[r2SCAN] Al2Pd8Sb [C2/m, #12]: energy above hull = 27 meV/atom, cohesive energy = 4.46 eV/atom, states at Fermi level = 0.37 per eV per atom, unenhanced Sommerfeld coefficient = 9.7 mJ/(mol K²), density = 10.11 g/cm³, formation energy with spin-orbit coupling = -0.588 eV/atom
[r2SCAN] IrMgBi2O6 [P21/c, #14]: energy above hull = 54 meV/atom, cohesive energy = 4.52 eV/atom, states at Fermi level = 0.10 per eV per atom, unenhanced Sommerfeld coefficient = 2.4 mJ/(mol K²), density = 9.69 g/cm³, formation energy with spin-orbit coupling = -1.394 eV/atom
[PBEsol+DMFT] Al4Pt5PdCa2 [Cmmm, #65]: electronic heat capacity coefficient γ = 5.40 mJ/(mol K²)
[r2SCAN] Ru2NbSc [Fm-3m, #225]: energy above hull = 0.0 meV/atom, cohesive energy = 6.36 eV/atom, states at Fermi level = 0.13 per eV per atom, unenhanced Sommerfeld coefficient = 1.20 mJ/(mol K²), density = 8.87 g/cm³
[r2SCAN+rVV10] Sn2La5Te2 [Cmce, #64]: energy above hull = 31 meV/atom, cohesive energy = 4.97 eV/atom, states at Fermi level = 0.74 per eV per atom, unenhanced Sommerfeld coefficient = 15.75 mJ/(mol K²), density = 6.70 g/cm³, formation energy with spin-orbit coupling = -1.294 eV/atom
[r2SCAN] Na2MoO4 [Fddd]: isochoric heat capacity (50 K) = 39.9 J/(mol K), isochoric heat capacity (100 K) = 79.8 J/(mol K), isochoric heat capacity (200 K) = 119.0 J/(mol K), isochoric heat capacity (298 K) = 137.9 J/(mol K), isochoric heat capacity (600 K) = 161.0 J/(mol K), isochoric heat capacity (1000 K) = 169.4 J/(mol K) [measured: Na2MoO4 (Fd-3m): heat capacity = 141.7 J/(mol K) (298.15 K, evaluated compilation)]
[r2SCAN] Cu4LaCa2Si4 [Immm, #71]: energy above hull = 16 meV/atom, cohesive energy = 4.35 eV/atom, states at Fermi level = 0.41 per eV per atom, unenhanced Sommerfeld coefficient = 10.7 mJ/(mol K²), density = 4.76 g/cm³
[r2SCAN+rVV10] UTe4Cl6 [C2/m, #12]: energy above hull = 31 meV/atom, cohesive energy = 3.34 eV/atom, states at Fermi level = 0.48 per eV per atom, unenhanced Sommerfeld coefficient = 12.3 mJ/(mol K²), density = 4.29 g/cm³, formation energy with spin-orbit coupling = -1.169 eV/atom
[r2SCAN+U] Bi2CuIrO8 [Cmmm]: energy above hull = 68 meV/atom, states at Fermi level = 0.18 per eV per atom, unenhanced Sommerfeld coefficient = 4.9 mJ/(mol K²), density = 8.96 g/cm³, formation energy with spin-orbit coupling = -0.867 eV/atom
[r2SCAN] Ti2TaSb [P4/mmm]: energy above hull = 60 meV/atom, cohesive energy = 5.32 eV/atom, states at Fermi level = 0.66 per eV per atom, unenhanced Sommerfeld coefficient = 6.24 mJ/(mol K²), density = 9.19 g/cm³, formation energy with spin-orbit coupling = -0.353 eV/atom
[r2SCAN] SrCaMg [I4mm]: energy above hull = 41 meV/atom, cohesive energy = 1.89 eV/atom, states at Fermi level = 1.18 per eV per atom, unenhanced Sommerfeld coefficient = 8.34 mJ/(mol K²), density = 2.14 g/cm³
[r2SCAN] Zn2CdS3 [Cc, #9]: isochoric heat capacity (50 K) = 41.4 J/(mol K), isochoric heat capacity (100 K) = 81.6 J/(mol K), isochoric heat capacity (200 K) = 123.0 J/(mol K), isochoric heat capacity (298 K) = 136.2 J/(mol K), isochoric heat capacity (600 K) = 146.4 J/(mol K), isochoric heat capacity (1000 K) = 148.2 J/(mol K)
[r2SCAN] U2Eu3O10 [C2/m, #12]: energy above hull = 6 meV/atom, cohesive energy = 6.50 eV/atom, states at Fermi level = 0.73 per eV per atom, unenhanced Sommerfeld coefficient = 25.8 mJ/(mol K²), density = 9.21 g/cm³, formation energy with spin-orbit coupling = -3.483 eV/atom
[r2SCAN, harmonic] HfSi2O6 [C2/c]: ratio of the lowest phonon gap's upper edge to its lower (1 if there is no gap) by r2SCAN = 1, zero-point energy by r2SCAN = 92.6 meV per atom, vibrational entropy at 298 K by r2SCAN = 138.6 J/(mol K)
[harmonic phonons in HSE06 (as a correction to r2SCAN's)] MgCdSe2 [P-4m2]: ratio of the lowest phonon gap's upper edge to its lower (1 if there is no gap) by HSE06 = 1.28, zero-point energy by HSE06 = 29.0 meV per atom, vibrational entropy at 298 K by HSE06 = 150.0 J/(mol K), harmonic heat capacity at 298 K by HSE06 = 94.0 J/(mol K)
[PBEsol+DMFT at 300 K with a fixed double counting, paramagnetic] tetragonal Mn2B [I4/mcm], double counting: fixed, bands: pbesol, kelvin: 300: paramagnet's gap by DMFT = 0.0 eV, mass enhancement by DMFT = 1.77, electronic heat capacity coefficient γ by DMFT, per formula unit = 10.4 mJ/(mol K²), paramagnet's largest lasting local moment along one axis by DMFT = 0.36 μB, largest instantaneous local moment along one axis by DMFT = 2.08 μB [measured: Mn2B (phase not stated): band gap = 0 eV (a metal, no gap), Sommerfeld coefficient = 13.761 mJ/(mol K²)]
[r2SCAN] CaNi3B2 [P6422]: energy above hull = 21 meV/atom, cohesive energy = 5.10 eV/atom, states at Fermi level = 0.30 per eV per atom, unenhanced Sommerfeld coefficient = 4.26 mJ/(mol K²), density = 6.13 g/cm³
[PBEsol+DMFT] GaRu5 [Cmmm, #65]: electronic heat capacity coefficient γ = 21.402 mJ/(mol K²)
[r2SCAN] Zn2AuBa4 [Cmcm, #63]: energy above hull = 54 meV/atom, cohesive energy = 2.37 eV/atom, states at Fermi level = 0.89 per eV per atom, unenhanced Sommerfeld coefficient = 14.63 mJ/(mol K²), density = 4.85 g/cm³, formation energy with spin-orbit coupling = -0.294 eV/atom
[PBEsol+DMFT] AlB2, (10-11) film, about 10 Å thick, with Ti for the outermost Al: electronic heat capacity coefficient γ = 3.567 mJ/(mol K²)
[PET-OMAD-S (machine-learned potential)] α-VIr [Cmmm]: lowest optical phonon at the zone centre (negative if imaginary) = 107.4 cm⁻¹, mean linear thermal expansion coefficient at 300 K = 7.378 10⁻⁶/K, mean Grüneisen parameter at 300 K = 2.154, heat capacity at constant pressure at 300 K = 46.98 J/(mol K), entropy at 298.15 K = 60.70 J/(mol K)
[r2SCAN] Al3PdLa2 [R-3m, #166]: energy above hull = 22 meV/atom, cohesive energy = 4.46 eV/atom, states at Fermi level = 0.52 per eV per atom, unenhanced Sommerfeld coefficient = 7.32 mJ/(mol K²), density = 6.00 g/cm³
[r2SCAN+rVV10] amorphous Ta93Lu7 oxide (remark: a learned potential made the glass): vibrational entropy at 300 K = 2.47 k_B per atom, zero-point energy = 71.3 meV/atom
[r2SCAN] La3GaSi3 [Imm2]: energy above hull = 7 meV/atom, cohesive energy = 4.89 eV/atom, states at Fermi level = 0.46 per eV per atom, unenhanced Sommerfeld coefficient = 7.49 mJ/(mol K²), density = 5.52 g/cm³
[harmonic phonons in HSE06 (as a correction to r2SCAN's)] Be2SiO4 [I-42d]: ratio of the lowest phonon gap's upper edge to its lower (1 if there is no gap) by HSE06 = 1.01, zero-point energy by HSE06 = 110.6 meV per atom, vibrational entropy at 298 K by HSE06 = 59.5 J/(mol K), harmonic heat capacity at 298 K by HSE06 = 94.5 J/(mol K) [measured: Be2SiO4 (phenacite, R-3): heat capacity = 22.341 cal/(mol K) (298 K); Be2SiO4 (trigonal, R-3): standard entropy = 64 J/(mol K)]
[a learned potential, quasi-harmonic to first order, at constant pressure, without any electrons' part, on a structure that the potential relaxed and DFT didn't] HfAg2Te3 [C2/m, #12]: heat capacity at constant pressure at 300 K by a learned potential = 148.2 J/(mol K)
[r2SCAN] Ca2Rh3Al9 [C2/c]: energy above hull = 12 meV/atom, cohesive energy = 4.52 eV/atom, states at Fermi level = 0.37 per eV per atom, unenhanced Sommerfeld coefficient = 12.2 mJ/(mol K²), density = 4.44 g/cm³
[r2SCAN] CaMn3Al9 [C2/m]: energy above hull = 3 meV/atom, cohesive energy = 3.66 eV/atom, states at Fermi level = 0.39 per eV per atom, unenhanced Sommerfeld coefficient = 12.0 mJ/(mol K²), density = 3.57 g/cm³
[r2SCAN] RhCdBi2O6 [R3, #146]: energy above hull = 67 meV/atom, cohesive energy = 3.94 eV/atom, states at Fermi level = 0.17 per eV per atom, unenhanced Sommerfeld coefficient = 3.9 mJ/(mol K²), density = 8.84 g/cm³, formation energy with spin-orbit coupling = -1.036 eV/atom
[r2SCAN+rVV10] C18H16BrS8 [P-1, #2]: energy above hull = 186 meV/atom, cohesive energy = 4.64 eV/atom, states at Fermi level = 0.11 per eV per atom, unenhanced Sommerfeld coefficient = 11.6 mJ/(mol K²), density = 1.87 g/cm³
[r2SCAN] La3PdSi3 [Imm2]: energy above hull = 32 meV/atom, cohesive energy = 5.14 eV/atom, states at Fermi level = 0.52 per eV per atom, unenhanced Sommerfeld coefficient = 8.54 mJ/(mol K²), density = 5.88 g/cm³
[PBEsol+DMFT] SnVNbTi(110) slab [F-43m, #216], 6.8 Å slab: electronic heat capacity coefficient γ = 25.396 mJ/(mol K²)